rhombohedral ytterbium oxychloride [No. 166] | r²SCAN+rVV10 | vibrational free energy (50 K): 47 meV/atom | vibrational free energy (100 K): 45 meV/atom | vibrational free energy (200 K): 31 meV/atom | vibrational free energy (298 K): 8 meV/atom | vibrational free energy (600 K): -101 meV/atom | vibrational free energy (1000 K): -304 meV/atom
melt-quenched amorphous Zn₀.₇₁Ga₀.₁₉Sn₀.₁O₁.₂ | r2SCAN (remark: a learned potential made the glass) | static dielectric constant: 13.784
BaCo2Sn4O11 [C2/c] | r²SCAN+U | field gradient Vzz (Ba): -7.48 ×10²¹ V/m² | field gradient's asymmetry (Ba): 0.01 | quadrupole coupling size (Ba): 42.7 MHz | highest NQR line (Ba): 21.4 MHz
triclinic Zr₃CuAu₂Ga₃Sn₃ [No. 2], -3% biaxial strain in the (010) plane, other dimensions held | HISS | density of states within about 0.4 eV of the Fermi level: 0.281 states/eV per atom | energy relative to the unstrained cell: 31.06 meV/atom | mean in-plane stress, positive in tension: -9.626 GPa
rutile SnO2 [P42/mnm], C on Sn's site, in the growth that favours it most | r²SCAN with HSE06 band edges (remark: further charges may be stable) | formation energy with Fermi level at valence band top (charge +1): 3.13 eV | formation energy with Fermi level at valence band top (charge 0): 4.41 eV
tetragonal CsN₃(112) deposited on cubic InP(100) | r²SCAN+rVV10 | work of separation: 0.524 J/m² | shortest distance across: 2.41 Å | interface dipole: -1.66 eV
rhombohedral Tl₂CaTe₂ [No. 166], temperature: 600, bands: hse06, carriers: holes, doping: 19 | perturbation theory (r²SCAN) | electronic permittivity, as AMSET was given it: 9.2
tetragonal Hf₂PdCu₃ [No. 99] | r2SCAN | density: 11.75 g/cm³ | mean distance to the nearest neighbour: 2.692 Å | lattice constant a: 3.337 Å | lattice constant c: 8.303 Å | mean distance from the Cu site to its 10 nearest neighbours: 2.731 Å
Pd2TiIn [P63/mmc] | r2SCAN | nearest neighbours (Pd–Ti): 2.63 Å | nearest neighbours (Pd–In): 2.77 Å
tetragonal Ba₅Sn₃O [No. 140] | r²SCAN+rVV10 | shear modulus: 16 GPa | Young's modulus: 39 GPa
orthorhombic Sc₂IrPdGa₄ [No. 38] | r2SCAN | reflectance (450 nm): 47 % | reflectance (550 nm): 47 % | reflectance (633 nm): 54 % | reflectance (650 nm): 55 %
wurtzite-stannite MgCu₂SiSe₄, +1.2% uniaxial strain along [010] | r2SCAN | volume: 22.1 Å³/atom [observed: unstrained MgCu2SiSe4 (Pmn21): volume = 21.98 Å³/atom (293 K, diffraction)]
triclinic C₁₁H₁₀N₄ [No. 2] | r²SCAN+rVV10 shifted to the HSE06 gap | refractive index at long wavelengths: 1.85 | electronic permittivity: 3.43 | refractive index at 589 nm: 1.92 | birefringence at long wavelengths: 0.511 | birefringence at 589 nm: 0.600 | Abbe number: 17
MgCd2Se3 [Imm2] | r²SCAN + spin-orbit coupling | undoped Seebeck coefficient (a, 900 K): -612 μV/K | undoped Seebeck coefficient (b, 900 K): -732 μV/K | undoped Seebeck coefficient (c, 900 K): -690 μV/K
fcc yttrium dihydride | r2SCAN | shear modulus: 58 GPa | Young's modulus: 142 GPa [observed: shear modulus = 56.6 GPa (polycrystal, resonant ultrasound spectroscopy), Young's modulus = 139 GPa (polycrystal, resonant ultrasound spectroscopy)]
tetragonal In₄NSb₃ [No. 121] | PET-OMAD-S (machine-learned potential) | elastic constant C44: 27.68 GPa | Poisson's ratio (Hill average): 0.321 | longitudinal speed of sound in a polycrystal: 3.668 km/s | transverse speed of sound in a polycrystal: 1.883 km/s | elastic Debye temperature: 205.7 K
(110)-oriented tetragonal TiTaMoAl surface [No. 99], 6.9 Å film | PBEsol | computed band gap: 0.00 eV
brownmillerite Sr2In2O5 [Ima2], Sr on In's site, site 4b at 0.25 0.56 0.03 | r²SCAN with HSE06 band edges (remark: further charges may be stable) | transition level above valence band (0/-1): 0.65 eV | transition level below conduction band (0/-1): 1.66 eV
orthorhombic BaMg₄Zn [No. 51] | r2SCAN | width of hyperbolic range: 0.00 eV | mean interband ε2 from 800 to 2500 nm: 37
ZnGa2Al4 [P21/m] | r2SCAN | width of hyperbolic range: 0.00 eV | mean interband ε2 from 800 to 2500 nm: 102
monoclinic Ca₂MgPtO₆ [No. 14] | r2SCAN | volume: 11.5 Å³/atom
orthorhombic Sr₂CrO₄Cl [No. 57] | r²SCAN+U | electron density of states mass: 4.2 m_e | effective density of conduction states at 300 K: 2.2e+20 per cm³ | distance to the next conduction band of its spin: 0.01 eV | distance to the conduction bottom of the other spin: 0.87 eV | hole mass: 21 m_e | hole density of states mass: 11 m_e
(100)-oriented orthorhombic Mn₅SiO₁₂ surface [No. 65] | r2SCAN | work function: 6.49 eV
BaAu5 [P6/mmm] | PBEsol + spin-orbit coupling | superconducting gap: 0.058 meV | London penetration depth: 54 nm | coherence length: 1500 nm | Sommerfeld coefficient with phonon enhancement: 9.4 mJ/(K² mol of formula units) | states of both spins at Fermi level: 0.46 per eV per atom | plasma energy: 4.4 eV